First-principles data

TlLaSe₂(0001) slab (R3̄m) by r2SCAN+rVV10 (remark: may be polar) -> surface energy per unit area 0.80 J m⁻²
MgPt3Cu2 (Cmmm) by DFT-r2SCAN -> product of resistivity and electron mean free path along the least favourable axis 15.1 ×10⁻¹⁶ Ω m²
InAsO₃ (R3m) by DFT-r2SCAN -> one-dimensional rms displacement of In atoms at 0 K 0.036 Å, one-dimensional rms displacement of As atoms at 0 K 0.042 Å, one-dimensional rms displacement of O atoms at 0 K 0.062 Å
MgFe₆Ge₆ (P6/mmm) by DFT-r2SCAN -> nearest-neighbour Fe–Ge distance 2.49 Å, Ge–Ge nearest-neighbor distance 2.58 Å, nearest-neighbour Mg–Ge distance 2.76 Å
CuAuSe3S (P21/m) by DFT-r2SCAN -> S quadrupolar coupling magnitude 36.3 MHz, highest zero-field quadrupole resonance frequency of the S nuclei 18.8 MHz
Sr₃LaTa₃O₁₂ (R3m) by DFT-r2SCAN -> volumetric mass density 7.57 g/cm³
Zn₂CdSe₃ (I2₁2₁2₁) by optPBE-vdW -> excess enthalpy over a mechanical mixture of P6222 ZnSe and P6222 CdSe 11.84 meV atom⁻¹
MgHfPtCu (F4̄3m) by DFT-r2SCAN -> imaginary part of the interband dielectric function at 0.5 eV 70, imaginary part of the interband dielectric function at 0.75 eV 39, imaginary part of the interband dielectric function at 1 eV 31, imaginary part of the interband dielectric function at 1.25 eV 22, imaginary part of the interband dielectric function at 1.5 eV 13, imaginary part of the interband dielectric function at 2 eV 6.6
Mg₃Te₂Se (Cc), Seᵢ by r2SCAN+rVV10 with HSE06 band edges -> free-to-bound emission linewidth at 300 K (hole capture in charge state -2) 0.42 eV
CdSnAsP (I2₁2₁2₁), Li(Cd) by DFT-HSE06 -> ε(0/1−) − Ev 0.03 eV, Ec − ε(0/1−) 0.72 eV
BaTiSi3O9 (P-6c2) by DFT-r2SCAN -> energy above the hull (EAH) 0.0 meV atom⁻¹, crystal binding energy relative to isolated atoms 6.51 eV atom⁻¹, volumetric mass density 3.66 g/cm³; vs expt.: density 3.7 g/cm³ (benitoite)
SrIr4SnP2 (P4/mmm) by DFT-r2SCAN -> principal EFG component Vzz at the Sr site -6.62 ×10²¹ V/m², Sr-site field-gradient asymmetry parameter 0.00, Sr quadrupolar coupling magnitude 48.8 MHz, highest zero-field quadrupole resonance frequency of the Sr nuclei 8.13 MHz, principal EFG component Vzz at the Sn site -3.53 ×10²¹ V/m², Sn-site field-gradient asymmetry parameter 0.00
Y₄TeSeS₂ (P2/m) by DFT-r2SCAN -> centre of gravity of the occupied Se 4p states with respect to the Fermi energy -4.71 eV, sulfur 3p occupation number per atom 4.6, centre of gravity of the occupied S 3p states with respect to the Fermi energy -5.74 eV
MgPdTe (F4̄3m) by DFT-PBEsol -> K0 86 GPa
Rb₂Mn₃O₄ (C2/c) by r2SCAN+U -> C44 30.9 GPa, C55 18.5 GPa, C66 27.2 GPa, C15 -1.2 GPa, C25 1.4 GPa, C35 3.1 GPa
Ca₅SeS₄ (C2/m), n-type carriers by r2SCAN+SOC -> 900 K Seebeck coefficient when doped to 1e+18 carriers per cubic centimeter -646 μV K⁻¹, 900 K Seebeck coefficient when doped to 1e+19 carriers per cubic centimeter -448 μV K⁻¹, 900 K Seebeck coefficient when doped to 1e+20 carriers per cubic centimeter -254 μV K⁻¹, 900 K Seebeck coefficient when doped to 1e+21 carriers per cubic centimeter -90 μV K⁻¹
NbB₂/6H-SiC(0001̄) by DFT-r2SCAN -> interface energy E_int 1.35 J m⁻²
TiFeGa₅ (P4/mmm) by DFT-r2SCAN -> orbital-resolved DOS at EF for Ti 3d (eV⁻¹ per Ti atom) 0.79, orbital-resolved DOS at EF for Fe 3d (eV⁻¹ per Fe atom) 0.75, orbital-resolved DOS at EF for Ga 4s (eV⁻¹ per Ga atom) 0.024, orbital-resolved DOS at EF for Ga 4p (eV⁻¹ per Ga atom) 0.15
arsenopyrite-type RuSbTe (P2₁/c) by DFT-r2SCAN -> Fröhlich polaron constant α of conduction electrons 0.526, stabilisation energy of the electron polaron 16 meV, effective mass of the electron polaron 2.3 mₑ, hole Fröhlich coupling constant 0.302, Eb (hole polaron) 9.0 meV, effective mass of the hole polaron 0.75 mₑ
amorphous 75SiO₂–15La₂O₃–10B₂O₃ (mol%) by r2SCAN+rVV10 (remark: a learned potential made the glass) -> specific mass 3.38 g/cm³
ThSiSe (I4/mmm), +3% shear strain between [110] and [001] by DFT-HSE06 -> frequency of the lowest Γ-point optical mode (negative values denote imaginary frequencies) -243.3 cm^-1
HfZr₂Au₆ (C2/m) by DFT-r2SCAN -> enthalpy of formation -0.58 eV atom⁻¹
Mn₂Fe₇ (P3̄m1) by DFT-r2SCAN -> absorption cross section per unit volume of a small sphere in water from 400 to 700 nm 17 μm²/μm³, absorption cross section per unit volume of a small sphere in water from 700 to 1350 nm 7.4 μm²/μm³
VOF3 (P21/c), interstitial F, in equilibrium with the phases into which the crystal would decompose by r2SCAN+rVV10 with HSE06 band edges -> formation energy for EF in the middle of the band gap 2.97 eV
InPS₄ (C222₁) by DFT-HSE06 -> computed smallest valence-to-conduction band separation at the same k-point 2.99 eV, computed band gap with SOC 2.99 eV; vs expt.: InPS4 (I-4): band gap 3.44 eV
In₂SbAlP₃As (Pm) by DFT-r2SCAN -> density of states within about 0.4 eV of the Fermi energy 0.091 states/eV per atom, highest Γ-point phonon frequency of the simulation cell 437.2 cm^-1
Sr₂ScMoO₆ (P1̄) by r2SCAN+U -> hole mass 20° off [011] 3.2 mₑ, hole mass 20° off [101] 5.5 mₑ
In(101) in contact with SnO₂(100) by r2SCAN+rVV10 -> separation between the metal and substrate slabs 2.33 Å
V₂Mn₄Ga₃ (P3̄m1) by DFT-r2SCAN -> DOS at the Fermi level 0.47 per eV per atom
Y₂VO₅(001) slab (C2/c), outermost layer YO, subsurface O by r2SCAN+U -> local magnetic moment of the topmost V atoms 0.68 Bohr magnetons
La₂PdZnAs₂O₂ (P4̄m2) by DFT-r2SCAN -> K0 82 GPa
Cmcm La₃TaO₇(001)/Fm3̄m Rb₂O(110) stack by r2SCAN+rVV10 -> work of separation 1.42 J m⁻², minimum distance across the interface d_min 1.89 Å, interfacial dipole energy 2.07 eV